Computed values

With r²SCAN+rVV10 shifted to the HSE06 gap, we obtain for SmKCs2Cl6 (No. 225) an energy at which direct absorption first reaches 10 per micrometre of 6.83 eV, an optical absorption coefficient for vertical transitions at a wavelength of 589 nm of 0.00 per μm and an ideal solar conversion efficiency of a 0.5 micron thick PV cell without phonon-assisted absorption of 0.0 %.
With DFT-r2SCAN, we obtain for Gd3O4Cl (Cmcm) a splitting between the top valence band and the next same-spin band of 0.00 eV.
As measured, Cu (Fm-3m) has a band gap of 0 eV (a metal, no gap). Calculations on Cu (Fm-3m) with HSE03 yield a theoretical band gap of 0.00 eV.
With DFT-r2SCAN, we obtain for Ga2Mg2Sr (No. 139) (remark: metallic, and in good metals electrons carry most of the heat) a B/G of 1.43, a longitudinal sound velocity of 4.77 km/s, a transverse sound velocity of 2.87 km/s, an average sound speed v_avg of 3.17 km/s, a T_D of 327 K and a theoretical minimum κ_L of 0.70 W/m·K.
With r²SCAN+rVV10 with HSE06 band edges, we obtain for a vacancy on the Sb sublattice (VSb) in RbSb2Po4 (No. 2) (most favourable growth environment for this defect, position 2i, (x, y, z) = (0.15, 0.2, 0.53)) (remark: further charges may be stable) a defect formation energy ΔH_D,q (q = 0, E_F = E_V) of 0.65 eV, a defect formation energy ΔH_D,q (q = -1, E_F = E_V) of 0.66 eV and a defect formation energy ΔH_D,q (q = -3, E_F = E_V) of 1.64 eV.
With DFT-r2SCAN, we obtain for In9Pd2La3 (No. 71) an unscreened intraband plasma energy of 3.13 eV, a smallest eigenvalue of the unscreened plasma frequency tensor of 2.30 eV, a lowest plasmon energy of 11.75 eV, a plasmonic figure of merit −ε′/ε″ at 633 nm of 0.22, a solar-weighted absorptance of an optically thick sample of 41 % and a luminous transmittance of a 10 nm thick film of 23 %.
With r²SCAN+rVV10, we obtain for non-crystalline ZnO–In2O3–WO3 (68.2 mol% ZnO, 13.6 mol% In2O3, 18.2 mol% WO3) (remark: a learned potential made the glass; this method failed its lab check; its conductivities tend to be low) a k_AF (T = 100 K) of 0.415 W/m·K, a k_AF (T = 150 K) of 0.534 W/m·K, a k_AF (T = 200 K) of 0.614 W/m·K, a k_AF (T = 250 K) of 0.668 W/m·K, a k_AF (T = 400 K) of 0.752 W/m·K and a k_AF (T = 500 K) of 0.778 W/m·K.
With DFT-HSE06, we obtain for C5Si3 (Cm) an E_form of 0.11 eV/atom.
With r²SCAN+rVV10 with HSE06 band edges, we obtain for P63/mmc V2GaC(0001) on P-3m1 Sm2O2Se(01-11) (remark: this method failed a lab check: a barrier's change between two metals on one substrate; 4f levels left out) an n-type Schottky barrier height of 0.48 eV and a p-type Schottky barrier height of 2.49 eV.
With r²SCAN+rVV10, we obtain for CdIn2NpCl8 (P2/m) a net magnetic moment μ of 0.00 μ_B/atom.
With DFT-r2SCAN, we obtain for SnZn2Ag8 (No. 12) a plasma frequency of 6.14 eV, an rms band velocity at the Fermi level of 10.3 ×10⁵ m/s, a λ × ρ_0 of 14.1 ×10⁻¹⁶ Ω m², a minimum plasma energy ħω_p of 6.00 eV, a max. plasma freq. of 6.26 eV and a ρ_0λ along the best axis of 14.0 ×10⁻¹⁶ Ω m².
With r²SCAN+U, we obtain for UNaIBr4 (No. 12) a max. atomic-sphere spin moment m_s of 1.95 μB.
With DFT-r2SCAN, we obtain for InPt2Sc (No. 194) an E_form of -1.00 eV/atom.
With DFT-r2SCAN, we obtain for CaNiSb (Pnma) a ρλ along the worst axis of 29.6 ×10⁻¹⁶ Ω m².
With DFT-r2SCAN, we obtain for GaMoHf2 (No. 123) a ρλ along the worst axis of 16.1 ×10⁻¹⁶ Ω m².
Calculations on Ba3LaIr2O9 (C2/c) with DFT-HSE06 yield a maximum absolute local magnetic moment on Ir (atomic-sphere integration) of 0.20 μB and a maximum absolute local magnetic moment on O (atomic-sphere integration) of 0.14 μB.
With DFT-HSE06, we obtain for Sc2LiNaF8 (No. 65) a theoretical band gap of 8.46 eV.
Calculations on a tin divacancy (VSn–VSn) in α-tin monoxide (No. 129) with DFT-HSE06 (remark: v_Sn–v_Sn(-4) may not be converged; shallow levels aren't counted) yield a minimum stable charge of -4 e.
With DFT-r2SCAN, we obtain for Al4NiSr (No. 51) (remark: metallic, and in good metals electrons carry most of the heat) a carrier thermal conductivity LσT at 300 K calculated with PBEsol of 27 W/m·K, a B/G of 1.18, a longitudinal sound velocity of 5.82 km/s, a transverse sound velocity of 3.67 km/s, an average sound speed v_avg of 4.04 km/s, a T_D of 450 K and a theoretical minimum κ_L of 1.0 W/m·K.
With r²SCAN with HSE06 band edges, we obtain for P on Al's site in wurtzite AlN (P63mc) an emission bandwidth at 300 K for hole capture by a center of charge -2 of 0.61 eV.
With HSE06 + SOC, we obtain for electrons in cubic perovskite RbPbF3 (Pm-3m) a Seebeck coefficient at 300 K and a carrier concentration of 1e+18 cm⁻³ of -381 uV/K, a Seebeck coefficient at 300 K and a carrier concentration of 1e+19 cm⁻³ of -193 uV/K and a Seebeck coefficient at 300 K and a carrier concentration of 1e+20 cm⁻³ of -61 uV/K.
With DFT-r2SCAN, we obtain for Co4WNb5 (No. 123) a K_0 of 221 GPa.
Calculations on IrTl2Li2O6 (No. 12) with DFT-r2SCAN yield a mean Bader atomic volume of lithium of 3.4 Å3, a mean Bader atomic volume of thallium of 18.4 Å3, a mean Bader atomic volume of iridium of 11.4 Å3 and a mean Bader atomic volume of oxygen of 14.6 Å3.
With DFT-r2SCAN, we obtain for SrZnOS (strontium zinc oxysulfide) (No. 19) an a-axis hole effective mass of 1.5 m0, a hole effective mass along [001] of 1.7 m0 and a hole effective mass along [010] of 2.3 m0.
Calculations on diffusion of interstitial C in α-quartz germania (No. 152) (+4 charge state) with DFT-r2SCAN (remark: r2SCAN's barrier changed by +0.40 eV from the smaller supercell to the larger, so it may not be converged in the cell's size; In r2SCAN a form with the displaced host atom further from the guest, or the host further rearranged, lies up to 0.3 eV below the lowest compact form) yield a migration energy (E_m) for three-dimensional transport of 1.51 eV.
With r²SCAN+U, we obtain for RuFeLaSrO6 (No. 7) an electron effective mass m_e* at 6° from a of 1.9 m0, an electron effective mass m_e* at 6° from the (001) normal of 7.2 m0 and a conduction-band effective mass along b of 24 m0.
Calculations on Mg2RhIn2 (I41/amd) with DFT-r2SCAN yield a N(E_F) of 0.42 per eV per atom.
Calculations on CsLi2ICl2 (P21/m) with r²SCAN+rVV10 yield an energy above hull (E_hull) of 79 meV per atom, a cohesive energy E_c of 3.29 eV/atom, a crystal density of 3.18 g cm⁻³ and a formation energy E_f calculated with spin–orbit coupling (SOC) of -1.934 eV/atom.
Calculations on Al5GaRu6 (No. 71) with DFT-r2SCAN yield a luminous transmittance of a 10 nm thick film of 65 %, an energy width ΔE of the hyperbolic window of 0.00 eV and an average interband contribution to Im(ε) in the 800–2500 nm range of 6.4.
Calculations on F on Se's site in Nb2Se9 (P-1) (site 2i at 0.23 0.43 0.09) with r²SCAN+rVV10 with HSE06 band edges (remark: further charges may be stable) yield a 0–0 transition energy for electron capture starting from charge state 0 of 0.88 eV, a relaxation energy E_rel (electron capture, initial charge 0) of 0.22 eV, an avg. phonon energy (e⁻ capture at q = 0) of 26 meV and a vertical emission energy for radiative electron capture by the 0 state of 0.66 eV.
Calculations on TaScP (No. 62) with DFT-r2SCAN (remark: without LO-TO splitting) yield a highest-frequency Γ mode without LO–TO splitting of 367 cm⁻¹.
When GeSe (Pnma) is measured, the band gap is 1.0 eV (single crystal, optical absorption). With r²SCAN+D4, we obtain for GeSe (germanium selenide) (No. 166) a theoretical band gap of 0.18 eV.